Formula & Symmetry & System & measured & Method & Remark & Result \\
\hline
tetragonal Ti$_{3}$Pt$_{4}$As$_{4}$ & I$\bar{4}$2m, no. 121 & - & - & r2SCAN meta-GGA & - & m*$_{DOS}$ (electrons) 1.1 m_e; effective density of states at the conduction band edge at 300 K 3e+19 cm⁻³; energy of the next conduction band above the lowest one 0.00 eV; valence-band hole effective mass 0.95 m_e; hole DOS effective mass 1.0 m_e; effective density of states in the valence band at 300 K 2.7e+19 cm⁻³ \\
Ti3Cu4 & I4/mmm & +2.4% biaxial strain in the (001) plane & unstrained Ti3Cu4 (I4/mmm): ordered moment = 0.17 μB (single crystal, for Ti, 5 K, single-crystal neutron diffraction) & LDA (VWN) & doubtful: the smearing may have much effect on the result & maximum local spin moment 0.000 Bohr magnetons \\
MoNiAs2 & P63/mmc & - & - & r2SCAN meta-GGA & - & elastic modulus c$_{11}$ 254 GPa; elastic modulus c$_{12}$ 112 GPa; elastic modulus c$_{13}$ 125 GPa; elastic modulus c$_{33}$ 294 GPa; elastic modulus c$_{44}$ 128 GPa \\
tetragonal LaAl$_{4}$ & I4/mmm, no. 139 & - & - & r2SCAN meta-GGA & - & SC gap 0.21 meV; superconducting gap spread 32 %; λ$_{L}$ 48 nm; coherence length ξ 420 nm; phonon-enhanced Sommerfeld coefficient 9.2 mJ/(K² mol of formula units); density of states at the Fermi level for both spins 0.51 per eV per atom \\
monoclinic Sr$_{2}$YPtO$_{6}$ & P2$_{1}$/c, no. 14 & - & - & r2SCAN meta-GGA & - & EFG tensor eigenvalue V$_{zz}$ for Sr -4.21 ×10²¹ V/m²; (V$_{xx}$ − V$_{yy}$)/V$_{zz}$ at the Sr site 0.58; magnitude of e²qQ/h at the Sr site 31.0 MHz; highest Sr NQR frequency 5.03 MHz; EFG tensor eigenvalue V$_{zz}$ for Y 0.85 ×10²¹ V/m²; (V$_{xx}$ − V$_{yy}$)/V$_{zz}$ at the Y site 0.48 \\
C3H5NO2SZn & P212121 & - & - & r2SCAN+rVV10 & - & mean Bader effective charge Q$_{B}$ of N -1.14 e; mean Bader effective charge Q$_{B}$ of H 0.21 e; mean Bader effective charge Q$_{B}$ of Zn 1.12 e; mean Bader effective charge Q$_{B}$ of C 0.65 e; mean Bader effective charge Q$_{B}$ of O -1.26 e; mean Bader effective charge Q$_{B}$ of S -0.49 e \\
triclinic MgMnV(PO$_{4}$)$_{2}$F$_{2}$ & P1, no. 1 & - & - & r2SCAN+U & - & elastic modulus c$_{45}$ 7.1 GPa; elastic modulus c$_{46}$ -9.7 GPa; elastic modulus c$_{56}$ -11.1 GPa \\
orthorhombic Ca$_{2}$La$_{2}$CuAgO$_{8}$ & Amm2, no. 38 & at the lattice parameters of Ba$_{2}$La$_{2}$CuAgO$_{8}$ & - & PBEsol+DMFT & - & largest persistent d-electron local moment in the paramagnet 0.008 Bohr magnetons; max. instantaneous d moment 0.404 Bohr magnetons \\
tetragonal NbPd$_{3}$In$_{2}$ & P4/mmm, no. 123 & - & - & r2SCAN meta-GGA & - & elastic modulus c$_{11}$ 200 GPa; elastic modulus c$_{12}$ 124 GPa; elastic modulus c$_{13}$ 137 GPa; elastic modulus c$_{33}$ 195 GPa; elastic modulus c$_{44}$ 73.7 GPa; elastic modulus c$_{66}$ 46.4 GPa \\
YPt2Zn9 & I41/amd & - & - & r2SCAN meta-GGA & - & σ$_{abs}$/V for a small spherical nanoparticle in water at λ = 400–700 nm 15 μm²/μm³; σ$_{abs}$/V for a small spherical nanoparticle in water at λ = 700–1350 nm 4.2 μm²/μm³ \\
melt-quenched amorphous As$_{5}$Ge$_{26}$Se$_{25}$Te$_{44}$ & - & - & - & r2SCAN+rVV10 & a learned potential made the glass & harmonic phonon specific heat at 100 K 0.189 J/(g K); harmonic phonon specific heat at 150 K 0.218 J/(g K); harmonic phonon specific heat at 200 K 0.232 J/(g K); harmonic phonon specific heat at 250 K 0.239 J/(g K); harmonic phonon specific heat at 300 K 0.243 J/(g K); harmonic phonon specific heat at 400 K 0.247 J/(g K) \\
Hf3CuC & Cmcm & - & - & r2SCAN meta-GGA & - & G 86.7 GPa; tensile modulus 220 GPa; Poisson's ratio 0.27; mass per unit volume 12.4 g/cm3; bulk modulus of elasticity 157 GPa; universal anisotropic index 0.17 \\
trigonal PdAs$_{2}$O$_{6}$ & P$\bar{3}$1m, no. 162 & - & - & r2SCAN shifted to the HSE06 gap & - & ordinary refractive index at 589 nm 2.19; refractive index for 589 nm light polarised parallel to the c-axis 2.28 \\
LiTl2MnCl5 & Cmc21 & - & - & r2SCAN+U+rVV10 & - & separation of the two highest valence bands in the VBM spin channel 0.26 eV \\
Ba3Mo2O8 & C2 & - & - & r2SCAN+U shifted to the HSE06 gap & - & theoretical onset energy in excess of the band gap E$_{g}$ 0.13 eV; absorption threshold for vertical transitions at α = 10 μm⁻¹ 5.20 eV; α$_{dir}$(589 nm) 0.00 per μm; ideal solar cell efficiency η (thickness L = 0.5 μm, direct absorption) 10.9 % \\
tetragonal KBH$_{4}$ & - & calcium substituting for potassium & - & r2SCAN with HSE06 band edges & further charges may be stable & zero-phonon line for hole capture in charge state 0 5.84 eV; relaxation energy E$_{rel}$ (hole capture, initial charge 0) 0.68 eV; mean phonon energy E$_{ph}$ for capture of a hole by the 0 charge state 80 meV; HR factor S, lower limit (h⁺ capture, charge state 0) 8.5; classical barrier for nonradiative hole capture in charge state 0 9.77 eV; luminescence band maximum for radiative capture of a hole by the defect with charge 0 5.16 eV \\
cubic Fr$_{2}$NaPuAt$_{6}$ & Fm$\bar{3}$m, no. 225 & - & - & r2SCAN+rVV10 & - & saturation magnetic polarisation J$_{s}$ 0.12 T \\
melt-quenched amorphous Sb$_{44}$Te$_{56}$ & - & - & - & r2SCAN+rVV10 & a learned potential made the glass & harmonic phonon specific heat at 500 K 0.198 J/(g K); harmonic phonon specific heat at 600 K 0.198 J/(g K) \\
trigonal YMg$_{2}$Sb$_{2}$ & P$\bar{3}$m1, no. 164 & - & - & r2SCAN+rVV10 & - & mean Bader basin volume V$_{Bader}$ of Y 18.5 Å³; mean Bader basin volume V$_{Bader}$ of Mg 7.3 Å³; mean Bader basin volume V$_{Bader}$ of Sb 50.5 Å³ \\
monoclinic Tm$_{2}$S$_{3}$ & P2$_{1}$/m, no. 11 & - & - & r2SCAN shifted to the HSE06 gap & - & refractive index along the a axis at 589 nm 2.64; b-axis refractive index at 589 nm 2.66; refractive index at 589 nm normal to the ab plane 2.67 \\
trigonal BaCu$_{2}$SnS$_{4}$ & P3$_{1}$21, no. 152 & - & - & HSE06 with spin-orbit coupling where it matters, averaged at 300 K, over all directions & - & average hole effective mass (HSE06) 1.02 m_e \\
film of KMgF$_{3}$(100) on MgAl$_{2}$O$_{4}$(100) & - & - & - & r2SCAN+rVV10 & - & minimum distance across the interface d$_{min}$ 1.84 angstrom \\
AgPS & Pnma & +1.2% biaxial strain in the (001) plane & - & PET-OMAD-S (machine-learned potential) & - & lowest ω$_{opt}$(Γ) (< 0 if imaginary) 22.57 1/cm \\
rhombohedral La$_{8}$As$_{3}$Se$_{4}$S & R$\bar{3}$m, no. 166 & - & - & r2SCAN+rVV10 & - & theoretical bandgap 0.00 eV \\
hexagonal Ca$_{2}$Mg$_{3}$Cd & P6$_{3}$/mmc, no. 194 & - & - & r2SCAN meta-GGA & - & enthalpy of formation -0.22 eV/atom \\
orthorhombic SrLa$_{2}$BeO$_{5}$ & Pna2$_{1}$, no. 33 & - & - & r2SCAN meta-GGA & - & magnitude of e²qQ/h at the Be site 0.205 MHz; highest Be NQR frequency 0.113 MHz \\
rhombohedral Sc$_{2}$Te$_{3}$ & R$\bar{3}$c, no. 167 & - & - & evGW0@PBEsol & - & theoretical bandgap 1.42 eV \\
rhombohedral Sr$_{2}$Pd$_{2}$Cu$_{15}$ & R$\bar{3}$m, no. 166 & - & - & r2SCAN meta-GGA & - & free-carrier plasma energy without interband screening 4.95 eV; minimum unscreened plasma energy over polarizations 4.62 eV; lowest plasmon energy 7.70 eV; plasmonic FOM (−Re ε/Im ε) at 633 nm 0.62; total solar absorptance of an opaque surface 31 %; daylight transmission at 10 nm thickness 32 % \\
monoclinic Tl$_{3}$Bi$_{2}$PuTe$_{6}$ & C2/m, no. 12 & - & - & r2SCAN+rVV10 & - & magnetic moment 0.00 μB per atom \\
Zn2SbFe3O8 & R-3m & - & - & optPBE-vdW & - & mean atomic volume 11.7 Å³/atom \\
(121) orthorhombic ZrFe$_{4}$Si$_{2}$ surface & Pnnm, no. 58 & - & - & r2SCAN meta-GGA & - & surface formation energy 2.17 J/m2 \\
monoclinic Rb$_{3}$CdB$_{5}$O$_{10}$ & P2$_{1}$/c, no. 14 & - & - & r2SCAN meta-GGA & - & elastic modulus c$_{46}$ 1.9 GPa \\